DFT results

compound & space group & theory & result & experiment \\
\hline
Al$_2$Sc$_5$ & R-3m & r²SCAN & mean ε2 over 800–2500 nm (interband only, no Drude term) 36 & - \\
CaLa2BiN & P4/mmm & r2SCAN+rVV10 & Fermi-level DOS projected onto Ca 3d orbitals (per eV per Ca atom) 0.56; Fermi-level DOS projected onto La 5d orbitals (per eV per La atom) 1.01; Fermi-level DOS projected onto La 4f orbitals (per eV per La atom) 0.13; Fermi-level DOS projected onto Bi 6s orbitals (per eV per Bi atom) 0.019; Fermi-level DOS projected onto Bi 6p orbitals (per eV per Bi atom) 0.092; Fermi-level DOS projected onto N 2p orbitals (per eV per N atom) 0.050 & - \\
Zn$_{11}$AgSc & C2/m & r²SCAN & cell volume per atom 15.1 Å³ per atom & - \\
wurtzite InP & P63mc & r2SCAN+rVV10 & computed band gap E$_g$ 1.13 eV & InP (P63mc): band gap = 1.42 eV (nanostructure, 300 K, photoluminescence) \\
KCd2Cl5 & Cmcm & r2SCAN+rVV10 & computed band gap E$_g$ 3.41 eV & - \\
V$_2$O$_5$H$_2$ & C2/m & r2SCAN+U+rVV10 & V RMS displacement per axis at 0 K 0.042 Å; O RMS displacement per axis at 0 K 0.057 Å; H RMS displacement per axis at 0 K 0.128 Å & - \\
Co-Cl boracite (Co$_3$B$_7$O$_{13}$Cl) & R3c & r2SCAN+U shifted to the HSE06 gap & refractive index perpendicular to the c axis at 589 nm 1.76; index of refraction for c-polarized light (589 nm) 1.74 & - \\
C9H9N & P21/c & r2SCAN+rVV10 & first-neighbor distance r(C–H) 1.08 Å; nearest-neighbour C–C distance 1.21 Å; first-neighbor distance r(C–N) 1.34 Å & - \\